| Compound | Space group | System | Functional | Remark | Result | experiment |
|---|---|---|---|---|---|---|
| triclinic C<sub>6</sub>H<sub>8</sub>N<sub>10</sub>O<sub>10</sub> | P-1 | - | r2SCAN+rVV10 | - | E above hull 554 meV per atom; atomization energy per atom 4.39 eV atom⁻¹; crystallographic density D<sub>x</sub> 1.92 g/cc | - |
| tetragonal K1 Ni1 P1 S4 | P4<sub>2</sub>/mnm | - | r2SCAN and r2SCAN+rVV10 | - | highest polar longitudinal optical phonon frequency 618 1/cm | - |
| Mg2ScUN4 | P2/m | - | r2SCAN | - | conduction-band density-of-states effective mass 11 mₑ; effective density of states for electrons at T = 300 K 8.6e+20 per cm³; separation between the lowest conduction band and the next one of the same spin 0.00 eV; m<sub>h</sub>* 17 mₑ; hole density-of-states effective mass 17 mₑ; effective density of states for holes at T = 300 K 1.7e+21 per cm³ | - |
| MnC₆H₂O₄N₂·2H₂O | No. 2 | - | r2SCAN+rVV10 | - | Neel temperature 2.1 K; MFA critical temperature T<sub>c</sub> 3.9 K; T<sub>CW</sub> -4.6 K; total magnon bandwidth W<sub>mag</sub> 0.44 meV; maximum magnon velocity 0.40 km/s; lowest magnon velocity 0.05 km/s | - |
| trigonal K3 Np2 O9 Sr1 | P-3m1 | - | r2SCAN | - | closest Np–O contact distance 1.96 Å; closest Sr–O contact distance 2.43 Å; closest K–O contact distance 3.02 Å | - |
| rhombohedral K3 Se8 Ti1 Y3 | R-3m | - | r2SCAN+rVV10 shifted to the HSE06 gap | - | n(0) 2.43; electronic dielectric constant 5.90; refractive index n (λ = 589 nm) 2.77; birefringence Δn at long wavelengths 0.252; 589 nm birefringence 0.371; direct absorption onset at α = 1 μm⁻¹ 1.85 eV | - |
| Cd<sub>2</sub>SeTe(110)/TiGa<sub>3</sub> interface | - | - | r2SCAN | - | areal energy density of the interface 0.96 J/m2 | - |
| orthorhombic Ag2 Cl4 K1 Li1 | I222 | - | r2SCAN+rVV10 | - | K 3p orbital occupancy per atom 6.0; K 3p-band center vs. VBM (occupied states) -13.03 eV; Ag 4d orbital occupancy per atom 9.9; Ag 4d-band center vs. VBM (occupied states) -2.88 eV; Cl 3p orbital occupancy per atom 5.7; Cl 3p-band center vs. VBM (occupied states) -3.25 eV | - |
| K2CoTiS4 | Fddd | - | r2SCAN+rVV10 | - | heat of formation -1.31 eV atom⁻¹ | - |
| rhombohedral Bi1 Mg1 Ni2 O6 | R3 | - | r2SCAN+U | - | magnitude of m<sub>s</sub>(Ni) with SOC 1.45 Bohr magnetons; net spin moment μ<sub>S</sub> from a spin-orbit calculation 3.00 μB per formula unit | - |
| C₂H₁₀CeCl₃O₃ | No. 2 | - | r2SCAN+rVV10 shifted to the HSE06 gap | - | refractive index at 44° from [001] at a wavelength of 589 nm 1.54; index of refraction at 40° to the a-axis for a wavelength of 589 nm 1.57; index of refraction at 30° to the b-axis for a wavelength of 589 nm 1.60 | - |
| chalcopyrite CuAlTe<sub>2</sub>(110) covered by tetragonal CuInSe<sub>2</sub>(110), coincidence cell 3 | - | - | r2SCAN+rVV10 with HSE06 band edges | this method missed its lab check | barrier height for holes going from CuInSe<sub>2</sub> to CuAlTe<sub>2</sub> -0.09 eV; barrier height for electrons going from CuAlTe<sub>2</sub> to CuInSe<sub>2</sub> -1.46 eV | - |
| orthorhombic Ac1 K2 O5 Rh1 | Immm | - | r2SCAN | - | electric field gradient V<sub>zz</sub> at Ac 34.9 ×10²¹ V/m²; (V<sub>xx</sub> − V<sub>yy</sub>)/V<sub>zz</sub> at the Ac site 0.89 | - |
| monoclinic Br4 I1 Na1 U1 | C2/m | - | r2SCAN+U | - | E above hull 40 meV per atom; crystallographic density D<sub>x</sub> 3.94 g/cc | - |
| VCrIr3Mn3 | P-6m2 | +2% uniaxial strain along [11-20], other dimensions held | r2SCAN | doubtful | calculated electronic band gap 0.00 eV | - |
| pyrite-type NiSe2 | Pa-3 | - | r2SCAN | - | magnetization 0.00 T; magnetic energy difference ΔE = E<sub>other</sub> − E<sub>FM</sub> (lowest-energy other order) -122 meV per magnetic atom | - |
| hexagonal Ge2 K1 O9 V3 | P6<sub>3</sub>/mmc | - | r2SCAN+U | - | net spin moment 0.00 μB/atom | - |
| monoclinic Mn1 Ni1 Se3 Tl1 | P2<sub>1</sub>/m | - | r2SCAN | - | magnetic moment on the nickel atom -1.00 Bohr magnetons; magnetic moment on the manganese atom 3.75 Bohr magnetons | - |
| triclinic ordered Hf<sub>0.25</sub>Ti<sub>0.75</sub>O<sub>2</sub> | P-1 | holes | HSE06 with spin–orbit coupling | - | maximum PF/τ at 300 K 16 ×10¹⁰ W/(m K² s); maximum PF/τ at 600 K 32 ×10¹⁰ W/(m K² s); maximum PF/τ at 900 K 41 ×10¹⁰ W/(m K² s) | - |
| CaHfZrIr2 | I-4m2 | - | r2SCAN | - | Fermi-level DOS including spin-orbit effects 0.63 per eV per atom; spin-orbit-corrected cohesive energy E<sub>coh</sub> 6.10 eV atom⁻¹ | - |
| a-La<sub>18.18</sub>Si<sub>18.18</sub>O<sub>63.64</sub> | - | Zn at the La position (Zn<sub>La</sub>), site-averaged | HSE06 | this method failed its lab check; a learned potential made the glass; the carrier often lies away from the defect | transition level ε(-/0) measured from the VBM 1.18 eV; transition level ε(-/0) measured down from the CBM 4.66 eV | - |
| orthorhombic As1 Li1 O4 Rb2 | Cmc2<sub>1</sub> | - | r2SCAN | - | dω_max/dP 8.6 cm-1/GPa; mode gamma of the highest-energy phonon 0.38; lowest Grüneisen parameter among modes from 50 cm-1 upward 0.13; bulk modulus 39 GPa | - |
| monoclinic MnSeO<sub>3</sub> (manganese(II) selenite) | P2<sub>1</sub>/c | - | r2SCAN+U | - | V/N 14.5 Å3/atom | volume = 14.76 Å³/atom (293 K, diffraction) |
| cubic Fe1 Mo1 Si1 | F-43m | at a temperature of 600 K | r2SCAN | - | phonon frequency below which 50% of the heat is carried 128 1/cm; phonon frequency below which 90% of the heat is carried 264 1/cm | - |
| Ir(001)/ThO<sub>2</sub>(110) stack | - | - | r2SCAN+rVV10 with HSE06 band edges | - | n-type SBH 3.41 eV | - |
| monoclinic Al1 Sb1 Te3 | P2<sub>1</sub>/m | - | r2SCAN with spin–orbit coupling | - | SOC-induced valence-band spin splitting 0.00 meV; spin-splitting parameter α of the valence band 0.00 eV Å; energy separation of the spin-split conduction bands 0.00 meV; conduction band spin splitting parameter α<sub>c</sub> 0.00 eV Å | - |
| tetragonal Al1 Cr1 O6 Pd1 | P4<sub>2</sub>nm | - | r2SCAN | - | maximum local spin magnetic moment μ<sub>spin</sub> within a sphere 1.15 Bohr magnetons; average spin splitting in the highest 1 eV of occupied states 0.045 eV; average spin splitting in the lowest 1 eV of unoccupied states 0.051 eV; energy of the lowest competing magnetic order relative to the lowest altermagnetic order 0.9 meV per magnetic atom | - |
| tetragonal Au1 Ga1 V1 | P4/nmm | - | r2SCAN | metallic, and in good metals electrons carry most of the heat | K/G 3.12; longitudinal speed of sound 3.80 km/s; shear-wave speed c<sub>s</sub> 1.80 km/s; average speed of sound 2.03 km/s; θ<sub>D</sub> 242 K; minimal lattice thermal conductivity (k<sub>min</sub>) 0.66 W/m-K | - |
| trigonal Ni1 Pd2 | P-3m1 | - | r2SCAN | - | crystallographic density D<sub>x</sub> 10.87 g/cc; energy relative to competing phases 5 meV per atom; atomization energy per atom 4.30 eV atom⁻¹; Fermi-level density of states 0.54 per eV per atom | - |
| orthorhombic Ag2 O2 Pd1 | Immm | conduction-band electrons | HSE06 with spin–orbit coupling | - | maximum PF/τ at 300 K with a Seebeck coefficient of at least 100 μV/K in magnitude 3.2 ×10¹⁰ W/(m K² s); maximum PF/τ at 600 K with a Seebeck coefficient of at least 100 μV/K in magnitude 10 ×10¹⁰ W/(m K² s); maximum PF/τ at 900 K with a Seebeck coefficient of at least 100 μV/K in magnitude 33 ×10¹⁰ W/(m K² s) | - |
| triclinic Cl6 K2 Mn1 Sn1 | P-1 | - | r2SCAN+U+rVV10 | - | effective mass of holes in a direction inclined at 12° to [110] 0.87 mₑ; hole effective mass m<sub>h</sub>* at 18° from [100] 1.7 mₑ; m<sub>h</sub> at 2° to the (001) plane normal 4.9 mₑ | - |
| tetragonal Ru1 Ti4 W1 | P4/mmm | - | MACE-MPA-0 (machine-learned potential) | - | frequency of the lowest Γ-point optical mode (negative values denote imaginary frequencies) 78.45 1/cm | - |